Measurements on unstrained KF (Fm-3m) find a band gap of 10.9 eV. Calculations on KF in Fm-3m (+2% biaxial strain in the (001) plane, other dimensions held) with PBE0@PBE yield a theoretical direct band gap of 8.961 eV.
Calculations on monoclinic AsOsS in No. 14 (same cell size and shape as FeAsS) with HSE06 hybrid DFT yield a theoretical direct band gap of 2.416 eV.
With GW (G0W0 from PBE), we obtain for rock-salt cesium fluoride a theoretical direct band gap of 8.614 eV.
Calculations on orthorhombic Ba2Br3Cl3Cs2 in No. 25 with r2SCAN meta-GGA yield a theoretical direct band gap of 4.847 eV.
As measured, unstrained AlP (zincblende, F-43m) has a smallest direct gap of 3.63 eV (at zone centre, extrapolated to 0 K). Calculations on zinc-blende aluminum phosphide in No. 216 (uniaxially strained by +2% along [111]) with GW (G0W0 from PBE) yield a theoretical direct band gap of 3.940 eV.
In experiments on bulk SiC (3C, F-43m), the smallest direct gap is 6.0 eV (298 K). Calculations on a sheet of SiC in P-6m2 (4 layers) with DFT-LDA yield a theoretical direct band gap of 1.710 eV.
With HSE06 hybrid DFT, we obtain for rhombohedral CdPbSeTe in No. 160 a theoretical direct band gap of 1.249 eV.
With DFT (PBEsol), we obtain for chalcopyrite AlGaN2 a theoretical direct band gap of 2.854 eV.
With r2SCAN meta-GGA, we obtain for tetragonal I4K2Mg in No. 139 a theoretical direct band gap of 3.466 eV.
In experiments on unstrained CdTe (cubic, F-43m), the band gap is 1.45 eV. Calculations on zinc-blende cadmium telluride in No. 216 (-1.5% biaxial strain parallel to (110)) with AM05+SOC yield a theoretical direct band gap of 0.412 eV.
In experiments on CuGaS2 (chalcopyrite, I-42d), the band gap is 2.4 eV (300 K). With DFT (PBEsol), we obtain for hexagonal copper gallium sulfide in No. 194 a theoretical direct band gap of 0.543 eV.
When unstrained ZnTe (F-43m) is measured, the band gap is 2.39 eV (2 K). Calculations on ZnTe in F-43m (-0.5% biaxial strain in the (110) plane) with rSCAN yield a theoretical direct band gap of 1.827 eV.
Experiment gives unstrained CaF2 (fluorite, Fm-3m) a smallest direct gap of 11.7 eV (single crystal, Γ15-Γ1 interband transition, above exciton peak, reflection spectra). Calculations on CaF2 in Fm-3m (+2% uniaxial strain along [001]) with GW (G0W0 from PBE) yield a theoretical direct band gap of 10.85 eV.
With HSEsol, we obtain for rhombohedral MgSe2Zn in No. 166 (biaxially strained by +2% in the (0001) plane, cell otherwise fixed) a theoretical direct band gap of 1.423 eV.
With HSE06 hybrid DFT, we obtain for Sr2BiNbO6 in Pmm2 a theoretical direct band gap of 2.975 eV.
With GW (G0W0 from PBE), we obtain for tetragonal InN4Sc3 in No. 123 a theoretical direct band gap of 1.267 eV.
Calculations on wurtzite GeSi in No. 186 (biaxially strained by +3.6% in the (0001) plane, cell otherwise fixed) with HSE06 hybrid DFT yield a theoretical direct band gap of 0.520 eV.
Calculations on tetragonal Al2AsGaP2 in No. 119 with PBE+D3(BJ) yield a theoretical direct band gap of 1.747 eV.
With r²SCANh, we obtain for tetragonal thallium bismuth selenide in No. 140 a theoretical direct band gap of 1.247 eV.
Calculations on monoclinic AlCu3In2O6 in No. 12 (+3% biaxial strain parallel to (001)) with HSE06 hybrid DFT yield a theoretical direct band gap of 2.634 eV.
Calculations on a (001) slab of monoclinic Al2Ge2O7 in No. 15 (9.1 Å thin film) with PBE0@PBE yield a theoretical direct band gap of 6.150 eV.
With HSE06 hybrid DFT, we obtain for ScGaAl2N4 in Pm (+1.6% biaxial strain in the (001) plane) a theoretical direct band gap of 4.394 eV.
Calculations on hexagonal CCaFKO3 in No. 187 with vdW-DF2 yield a theoretical direct band gap of 4.111 eV.
Experiment gives Al0.75Ga0.25N (alloy, wurtzite, P63mc) a band gap of 5.25 eV (film, 300 K, deep-UV photoluminescence). Calculations on tetragonal Al3GaN4 in No. 115 (uniaxially strained by +1% along [001]) with HSE06@PBE yield a theoretical direct band gap of 4.644 eV.